r2SCAN meta-GGA predicts that Dy₂OS₂ (P2₁/c, monoclinic) has a lattice thermal conductivity along the most conductive direction at 300 K (BTE, r2SCAN) of 4.31 W m-1 K-1, a phonon mean free path at 50% cumulative lattice thermal conductivity at 300 K (BTE, r2SCAN) of 45.1 nm, an isotopically pure average lattice thermal conductivity at 300 K (r2SCAN, BTE) of 3.76 W m-1 K-1 and a Γ_4ph/Γ_total of heat-carrying phonons at 300 K (r2SCAN, BTE) of 5 %. r2SCAN meta-GGA gives NaTl2MoF6 (Fm-3m) a volume of 15.9 Å3/atom. In experiments on it, the volume is 16.17 Å³/atom (diffraction). r2SCAN+U predicts that gamma-MnO(OH) (P2₁/c, monoclinic) has a ρ of 4.22 g/cm³ and a decomposition energy ΔE_d (compound minus competing phases) of 24 meV atom⁻¹. In experiments on it, the density is 4.33 g/cm³ (manganite, given as specific gravity). r2SCAN meta-GGA predicts that CoPd₂ (Immm, orthorhombic) has a magnetic moment of 0.91 Bohr magnetons per atom. r2SCAN meta-GGA gives Cs₂Mo₃O₉(SeO₃) (P6₃, hexagonal) a calculated minimum direct energy gap of 2.90 eV. DFT (PBEsol) predicts that hexagonal close-packed Lu has an elastic-constant Debye temperature T_D of 200.2 K. Measurements on it find a Debye temperature of 183.2 K (calorimetric, value at 0 K). r2SCAN meta-GGA gives Mg2Pd2In (P4/mbm) a volume of 17.9 Å3/atom. r2SCAN+D4 gives AcTeBr (P4/nmm, tetragonal) a ρ of 7.30 g/cm³ and a decomposition energy ΔE_d (compound minus competing phases) of -2 meV atom⁻¹. PBEsol+DMFT at 600 K with a fixed double counting, paramagnetic gives LaMnGe (P4/nmm) (double counting: fixed, kelvin: 600) a paramagnetic DMFT band gap of 0.0 eV, a largest long-lived local moment of the paramagnet along a single axis from dynamical mean-field theory of 3.5 Bohr magnetons and a largest equal-time local moment ⟨m_z²⟩^(1/2) from dynamical mean-field theory (DMFT) of 3.67 Bohr magnetons. WC predicts that β-Sn (I4₁/amd, tetragonal) has a volume of 27.5 Å3/atom. Experimentally, it has a volume of 27.05 Å³/atom (diffraction). r2SCAN meta-GGA gives AlB2-type ZrB2 (P6/mmm) (-0.8% uniaxial strain along [11-20]) a ρ(300 K) of 5.1 μΩ·cm. When unstrained ZrB2 (hexagonal, P6/mmm) is measured, the resistivity is 9.2 μΩ cm. DFT (PBE) predicts that K₂FeF₆ (I4/mmm, tetragonal) has a volume of 16.5 Å3/atom. MS2 predicts that an isolated sheet of ordered GeSe₀.₅Te₀.₅ has an electron affinity χ of 3.73 eV. r2SCAN meta-GGA predicts that Au₂Al (Pnma, orthorhombic) has a ρ of 14.14 g/cm³, a cohesive energy (E_coh) of 3.80 eV per atom and a total DOS at the Fermi energy of 0.20 per eV per atom. PBE+D3(BJ) gives BiSbSeTe₂ (P2/m, monoclinic) a G_H of 24.26 GPa, an E_VRH of 60.35 GPa and an isotropic Poisson ratio (VRH) of 0.244. r2SCAN meta-GGA gives Sr₃Be₂P₂F₄ (I4/mmm, tetragonal) a magnetic moment of 0.00 Bohr magnetons per atom. r2SCAN+U+rVV10 gives InCrCl3 (Cc) a maximum altermagnetic splitting ΔE_max of 0.22 eV, an average AM spin splitting of 0.064 eV and an E(lowest non-altermagnetic order) − E(lowest altermagnetic order) of 16.3 meV per magnetic atom. HSE06 hybrid DFT gives LiCdP (Pnma, orthorhombic) a formation enthalpy of -0.44 eV per atom. r2SCAN meta-GGA gives sudburyite (PdSb) (P63/mmc) a density of states within about 0.2 eV of the Fermi energy of 0.436 states/eV per atom, an average Fermi velocity of 8.042 10⁵ m/s, an intraband plasma frequency ω_p (isotropic average) of 6.862 eV, an ab-plane unscreened plasma frequency of 6.885 eV, a c-axis unscreened plasma energy of 6.816 eV and a direction-averaged resistivity scaling figure of merit (ρ_0λ) of 10.22 10⁻¹⁶ Ω m². r2SCAN+rVV10 predicts that HfZr₂I₆ (C2/m, monoclinic) has a calculated energy gap of 0.27 eV. PySCF (PBE-D3) gives CH3SH on a Sn–Ge dimer of Ge(100) at −1% strain a binding energy of the undissociated molecule of 0.694 eV, a hydrogen transfer barrier of 0.271 eV, a dissociative adsorption energy (positive if bound) of 1.68 eV and an energy release on dissociation of the adsorbed molecule of 0.986 eV. PBEsol+DMFT at 600 K with a fixed double counting gives MnAu₂ (I4/mmm, tetragonal) (double counting: fixed, kelvin: 600) a smaller of the magnetic-ion shares of the valence and conduction band edge states in DMFT, taken as 0 when no gap exists or a wide band sets it of 0.0 %. DFT (PBEsol) gives Cd2ZnS3 (P3m1) (remark: without LO-TO splitting) a maximum zone-center phonon frequency (no LO-TO splitting) of 326 cm⁻¹. optB88-vdW predicts that SbI₂Cl (Immm, orthorhombic) has a calculated minimum direct energy gap of 1.01 eV. r2SCAN+U gives Mn₄NI₅ (I4̄, tetragonal) a ρ of 4.26 g/cm³ and a decomposition energy ΔE_d (compound minus competing phases) of 105 meV atom⁻¹. r2SCAN meta-GGA gives LiCuSc₂S₄ (P2/m, monoclinic) a volume of 17.3 Å3/atom. r2SCAN meta-GGA gives PaNpF₉ (P422, tetragonal) a ρ of 7.93 g/cm³, a decomposition energy ΔE_d (compound minus competing phases) of 31 meV atom⁻¹ and a cohesive energy (E_coh) of 5.65 eV per atom. r2SCAN meta-GGA gives ThNi₅H (P3m1, trigonal) a ρ of 10.14 g/cm³, a decomposition energy ΔE_d (compound minus competing phases) of 49 meV atom⁻¹, a cohesive energy (E_coh) of 4.80 eV per atom and a total DOS at the Fermi energy of 0.81 per eV per atom. r2SCAN meta-GGA gives Co5Be4As (R-3m) a ρ of 7.35 g/cm³, a cohesive energy (E_coh) of 4.36 eV per atom and a total DOS at the Fermi energy of 0.28 per eV per atom. r2SCAN meta-GGA predicts that vacancy-ordered double perovskite Cs₂SnBr₆ (Fm3̄m, cubic) has a formation enthalpy of -1.45 eV per atom. r2SCAN meta-GGA predicts that CeMnSi₂ (Cmcm, orthorhombic) has a ρ of 5.59 g/cm³, a decomposition energy ΔE_d (compound minus competing phases) of -21 meV atom⁻¹, a cohesive energy (E_coh) of 4.79 eV per atom and a total DOS at the Fermi energy of 0.70 per eV per atom. r2SCAN+rVV10 predicts that PaBiSb (P4/nmm, tetragonal) has a cohesive energy (E_coh) of 4.54 eV per atom.